Calculated properties

* Na$_2$PdF$_4$ (P2$_1$/c): DFT (r2SCAN) (remark: without LO-TO splitting) highest Γ-point phonon frequency 546 cm^-1
* InAlBi$_2$ (P$\bar{4}$m2): DFT-PBEsol (remark: without LO-TO splitting) highest Γ-point phonon frequency 286 cm^-1
* RbAcSe$_2$ (P6$_3$/mmc): SevenNet-0 (machine-learned potential) (remark: without LO-TO splitting) highest Γ-point phonon frequency 159 cm^-1
* alpha-PbO2-type germanium(IV) oxide, +1.8% shear strain between [001] and [010]: rigid-ion Morse (force field) (remark: without LO-TO splitting) highest Γ-point phonon frequency 939 cm^-1; vs experiment: unstrained GeO2 (rutile, P42/mnm): highest zone-centre phonon = 870 cm⁻¹ (single crystal, B2g, Raman)
* CuPtAg$_4$ (C2/m): HISS (remark: without LO-TO splitting) highest Γ-point phonon frequency 189 cm^-1
* BaMgSe2 (Cmcm): r²SCAN+rVV10 (remark: has imaginary modes; without LO-TO splitting) highest Γ-point phonon frequency 323 cm^-1
* Pd$_5$Ni$_2$Sb (I4/mmm): PET-OMat-S (machine-learned potential) (remark: without LO-TO splitting) highest Γ-point phonon frequency 222 cm^-1
* ZrTiSnS$_6$ (P3m1), -2% uniaxial strain along [11-20]: r²SCAN+D3(BJ) (remark: without LO-TO splitting) highest Γ-point phonon frequency 381 cm^-1
* Ti6Ga2C (P4/mmm): DFT (r2SCAN) (remark: has imaginary modes; without LO-TO splitting) highest Γ-point phonon frequency 694 cm^-1
* Ni$_5$Au$_2$Sb (I4/mmm): MACE-MPA-0 (machine-learned potential) (remark: without LO-TO splitting) highest Γ-point phonon frequency 198 cm^-1
* Ca$_4$Sn$_2$SeS$_7$ (Pm): DFT-PBEsol (remark: without LO-TO splitting) highest Γ-point phonon frequency 320 cm^-1
* K2AuCuTe2 (P-6m2): MACE-MPA-0 (machine-learned potential) (remark: without LO-TO splitting) highest Γ-point phonon frequency 157 cm^-1
* lanthanum ytterbium oxide perovskite: DFT (r2SCAN) (remark: without LO-TO splitting) highest Γ-point phonon frequency 611 cm^-1
* NbMnPd$_6$ (P4/mmm): DFT (r2SCAN) (remark: without LO-TO splitting) highest Γ-point phonon frequency 210 cm^-1
* SrAgIrGe$_2$ (I$\bar{4}$m2): DFT-PBEsol (remark: without LO-TO splitting) highest Γ-point phonon frequency 215 cm^-1
* Rb$_4$SnP$_2$ (R$\bar{3}$m): SevenNet-0 (machine-learned potential) (remark: without LO-TO splitting) highest Γ-point phonon frequency 340 cm^-1
* chalcostibite CuSbS2 (Pnma): DFT-PBEsol (remark: without LO-TO splitting) highest Γ-point phonon frequency 343 cm^-1; vs experiment: CuSbS2 (chalcostibite, Pnma): highest zone-centre phonon = 335 cm⁻¹ (film, Raman)
* EuMg$_2$Bi$_2$ (P$\bar{3}$m1): PBEsol+U (remark: without LO-TO splitting) highest Γ-point phonon frequency 219 cm^-1
* ZrAgZnIn (P4mm): DFT-PBEsol (remark: without LO-TO splitting) highest Γ-point phonon frequency 192 cm^-1
* Cs$_2$MnV$_2$O$_6$Br$_2$ (Cmm2): r²SCAN+U (remark: without LO-TO splitting) highest Γ-point phonon frequency 998 cm^-1
* Mo$_3$Rh$_2$Co (P$\bar{6}$m2), at 8 GPa: hybrid DFT (HSE06) (remark: doubtful: the run may have ended in a false, metastable or unconverged electronic or spin state; without LO-TO splitting) highest Γ-point phonon frequency 382 cm^-1
* KHBr$_2$ (R$\bar{3}$m), on the lattice of KHCl2: DFT-PBEsol (remark: without LO-TO splitting) highest Γ-point phonon frequency 1181 cm^-1
* MgPd$_2$Ga (P4/mmm): hybrid DFT (HSE06) (remark: without LO-TO splitting) highest Γ-point phonon frequency 279 cm^-1
* Y$_6$NbO$_{12}$ (R$\bar{3}$): MACE-MPA-0 (machine-learned potential) (remark: without LO-TO splitting) highest Γ-point phonon frequency 707 cm^-1